formula  symmetry  case  observed  functional  result
SiO2  No. 5  biaxial ε_∥ = -1.6%, (010) plane  unstrained SiO2 (P42/mnm): optical gap = 8.75 eV (single crystal, 290 K, optical absorption threshold)  evGW0@r2SCAN  calculated E_g^dir 9.268 eV
YBrClI  No. 2  uniaxial strain ∥ [010]: +0.5%  -  RS-DDH  calculated E_g^dir 4.273 eV
Hf2TiSiC4  No. 156  at 2 GPa  -  PBE0  calculated E_g^dir 2.472 eV
SnS2  R-3m  +4.5% uniaxial strain along [1-100], other dimensions held  unstrained SnS2 (P-3m1): smallest direct gap = 2.88 eV (optical measurement)  r2SCAN+rVV10  calculated E_g^dir 1.880 eV
barium bismuth aluminum oxide BaBi2Al2O7  No. 155  -  -  HSE06  calculated E_g^dir 4.778 eV
lead cadmium sulfide Pb4CdS5  No. 71  -  -  HSE06  calculated E_g^dir 1.256 eV
CdZnSe2  Pmn21  -  CdZnSe2 (alloy, F-43m): band gap = 2.1 eV (experimental value quoted from Adachi's 2009 compilation)  HSE06  calculated E_g^dir 1.824 eV
Ge2BiSb3Te8  No. 6  -  -  r2SCAN+rVV10  calculated E_g^dir 0.338 eV
La2GeBr2  No. 164  -  -  rev-vdW-DF2  calculated E_g^dir 0.396 eV
hexagonal LiO  P63/mmc  +2% biaxial strain in the (11-20) plane, other dimensions held  unstrained LiO (P63/mmc): optical gap = 3.0 eV (powder, 295 K, UV/Vis diffuse reflectance)  HSE06  calculated E_g^dir 4.322 eV
Pb6S5Te  No. 12  -  -  HSE06  calculated E_g^dir 0.878 eV
indium aluminum nitride InAl2N3  No. 36  -  -  HISS  calculated E_g^dir 4.329 eV
Ba4GeS5  I4  at 2 GPa  -  HSE12  calculated E_g^dir 3.267 eV
calcium magnesium selenide CaMg3Se4  No. 8  -  -  HSEsol  calculated E_g^dir 3.417 eV
magnesium cadmium tin sulfide MgCdSnS3  No. 156  (11-20) in-plane biaxial strain of +1%, no out-of-plane cell relaxation  -  HSE06  calculated E_g^dir 1.781 eV; E(ε) − E(0) 2.128 meV atom⁻¹; mean in-plane stress σ_∥ (positive = tensile) 1.596 GPa
In2TeS4  No. 87  -  -  PBEsol+D3(BJ)  calculated E_g^dir 1.642 eV
C2N2Se2  P212121  -  -  AK13  calculated E_g^dir 2.829 eV
Cd6SeS3Te2  C2  +3.6% shear strain between [100] and [010]  -  PBEsol  calculated E_g^dir 0.451 eV
CO2  No. 205  uniaxial strain ∥ [110]: +3%  -  DSH  calculated E_g^dir 12.31 eV
scandium selenide Sc2Se3  No. 164  -  Sc2Se3 (Fddd): band gap = 2.13 eV  rev-vdW-DF2  calculated E_g^dir 1.767 eV
zirconium palladium oxide ZrPd2O6  No. 162  -  -  ωB97X  calculated E_g^dir 7.785 eV
C3H6Se  No. 14  -  -  HSE06+D3(BJ)  calculated E_g^dir 4.587 eV
indium aluminum phosphide InAl2P3  No. 119  -  -  HSE06  calculated E_g^dir 2.541 eV
tetradymite (Bi2Te2S)  R-3m  +2.25% shear strain between [1-100] and [0001]  unstrained Bi2Te2S (R-3m): band gap = 0.22 eV (polycrystal, from the Seebeck coefficient against temperature)  M06-HF  calculated E_g^dir 5.207 eV